FeB-type TiSi: calculated and measured properties

Lattice thermal conductivity at 300 K: lab: 17.2 W/(m K) (thermal conductivity, 298 K); 16.8 W/(m K) (thermal conductivity, 293 K) | calculated: DFT-r2SCAN 28 W/(m K)
Young's modulus: lab: 255 GPa (polycrystal, nanoindentation at 50 mN) | calculated: PET-OMAD-S (machine-learned potential) 237.4 GPa; r2SCAN+rVV10 264 GPa; PET-MAD-S 1.6 (machine-learned potential) 231.3 GPa; DFT-PBEsol 257.6 GPa; DFT (LDA) 270 GPa; DFT-r2SCAN 259 GPa
Entropy at 300 K: lab: 49 J/(mol K) (standard entropy, orthorhombic, 298 K) | calculated: PET-OMAD-S (machine-learned potential) 40.98 J/(K mol TiSi); DFT-PBEsol 39.76 J/(K mol TiSi); DFT-r2SCAN 39.64 J/(K mol TiSi)
Resistivity at 300 K: lab: 63 μΩ cm (orthorhombic); 61 μΩ cm (B27); 60 μΩ cm (300 K) | calculated: DFT-r2SCAN 20.75 μΩ cm; phonons alone in r2SCAN, at 300 K 20.86 μΩ cm; DFT-PBEsol 19.6 μΩ cm
Heat capacity at 300 K: lab: 45.4 J/(mol K) (heat capacity, 298 K) | calculated: PET-OMAD-S (machine-learned potential) 42.64 J/(K mol TiSi); DFT-PBEsol 42.7 J/(K mol TiSi); first-order quasi-harmonic phonons in HSE06 (with r2SCAN's k-mesh correction) 42.4 J/(K mol TiSi); DFT-r2SCAN 42.68 J/(K mol TiSi); r2SCAN, quasi-harmonic to first order, at constant pressure, with the electrons' part, if any 42.8 J/(K mol TiSi)
Band gap: lab: 0 eV (metallic, no gap) | calculated: v2-sregTM 0.00 eV; DFT (LDA) 0.00 eV; r2SCAN+D3(BJ)-ATM 0.00 eV; TPSS 0.00 eV; N12 0.00 eV; PBEsol+DMFT 0.00 eV; rVV10 0.00 eV; r2SCAN-L 0.00 eV; DFT-HSE06 0.00 eV; DFT-r2SCAN 0.00 eV; r2SCAN+D3(BJ) 0.00 eV; revPBE 0.00 eV; rMS-RPBEl 0.00 eV; DFT-PBEsol 0.00 eV
Density: lab: 4.34 g/cm³ (FeB type); 4.21 g/cm³ (X-ray); 4.24 g/cm³ (yeite, FeB type, single crystal, calculated from EBSD cell and empirical formula) | calculated: DFT-PBE 4.229 g/cm³; DFT-r2SCAN 4.279 g/cm³; DFT-PBEsol 4.348 g/cm³; DFT (LDA) 4.445 g/cm³; r2SCAN+rVV10 4.3 g/cm³; derived from the RPA on the volume (on r2SCAN's orbitals) 4.24 g/cm³
Formation energy: lab: -159 kJ/mol, or -0.824 eV/atom (formation enthalpy); -39.2 kcal/mol, or -0.85 eV/atom (formation enthalpy, orthorhombic); -143 kJ/mol, or -0.741 eV/atom (formation enthalpy, mass spectrometry) | calculated: DFT-PBE -0.773 eV/atom; BLYP -0.559 eV/atom; rev-vdW-DF2 -0.766 eV/atom; optB88-vdW -0.7 eV/atom; SCAN -0.772 eV/atom; r2SCAN+D4 -0.823 eV/atom; revPBE -0.749 eV/atom; DFT-r2SCAN -0.796 eV/atom; MS-B86bl -0.737 eV/atom; DFT-HSE06 -0.814 eV/atom; DFT-PBEsol -0.853 eV/atom; RPA@r2SCAN -0.694 eV/atom; vdW-DF2 -0.47 eV/atom; DFT (LDA) -0.854 eV/atom
Thermal expansion at 300 K: lab: 8.8 10⁻⁶/K (293 to 643 K) | calculated: DFT-PBEsol 7.658 10⁻⁶/K; fully quasi-harmonic phonons in HSE06 (with r2SCAN's k-mesh correction) 7.7 10⁻⁶/K; DFT-r2SCAN 7.9 10⁻⁶/K; PET-OMAD-S (machine-learned potential) 8.441 10⁻⁶/K; first-order quasi-harmonic phonons in HSE06 (with r2SCAN's k-mesh correction) 7.5 10⁻⁶/K; r2SCAN, quasi-harmonic to first order 8 10⁻⁶/K